DFT results

r²SCANh run on Ra2CuTeO6 (I4/mmm, tetragonal) finished: calculated band gap = 2.1 eV
r²SCAN+rVV10 run on Rb2IBr8 (P-1, triclinic) finished: calculated band gap = 0.3 eV
HSE run on ZrTeS (P3m1, trigonal) finished: calculated band gap = 0.3 eV
HSE run on Rb2PO3 (C2/m, monoclinic) finished: calculated band gap = 5.5 eV
r²SCAN+rVV10 run on CaAgSb (P6_3mc, hexagonal) finished: calculated band gap = 0.4 eV
r²SCAN run on BaPd2Zn (R-3m, rhombohedral) finished: calculated band gap = 0.0 eV
WC run on MgSc2Hf (P4/mmm, tetragonal) finished: calculated band gap = 0.0 eV
r²SCANh run on Ag2GeS3 (Cmc21) finished: calculated band gap = 1.6 eV [lab value: optical gap = 2.04 eV (extrapolated as for an indirect gap, at an unstated temperature, by diffuse reflectance, on a polycrystalline sample)]
AM05 run on Rb4IBr3F4 (Amm2, orthorhombic) finished: calculated band gap = 2.0 eV
HSE run on zinc-blende GaAs (F-43m) finished: calculated band gap = 1.3 eV [lab value: band gap = 1.42 eV (cubic, direct)]
r²SCAN+rVV10 run on C6H16N2O7P2Zn (P-1, triclinic) finished: calculated band gap = 5.6 eV
DD-PBE0 run on Cs2MoOBr5 (I4mm, tetragonal) finished: calculated band gap = 3.8 eV
HSE06+D3(BJ) run on C6H6F8O6 (C2/c, monoclinic), at 3 GPa (remark: doubtful: the cell may not be fully relaxed) finished: calculated band gap = 6.4 eV
GGA-PBEsol run on AgCu2Al (Pm) finished: calculated band gap = 0.0 eV
r²SCAN+rVV10 run on MnPo (F-43m, cubic) finished: calculated band gap = 1.9 eV
HSE run on C4H6O4 (P2_1/c, monoclinic) finished: calculated band gap = 7.0 eV
HSE run on CaMgZnSi2 (I-4m2, tetragonal), in the CaAgZnSi2 lattice finished: calculated band gap = 0.0 eV
HSE run on C10H10N4O2 (P-1, triclinic) finished: calculated band gap = 3.2 eV
WC run on (100) CoPt3 surface (I4/mmm, tetragonal), film 5.7 angstroms in thickness finished: calculated band gap = 0.0 eV
EV93 run on C6H16Cu2N2O12 (P-1, triclinic), at 1 GPa finished: calculated band gap = 0.5 eV
M08-SO run on ZnHgTe2 (P3m1, trigonal), +1.5% (11-20) biaxial strain finished: calculated band gap = 2.0 eV
HSE run on MgHg4S5 (R3m, rhombohedral) finished: calculated band gap = 0.8 eV
HSE06@PBE run on Ga4Se3S (Cm, monoclinic) finished: calculated band gap = 1.9 eV
r²SCAN run on HfSe (P-6m2, hexagonal) finished: calculated band gap = 0.0 eV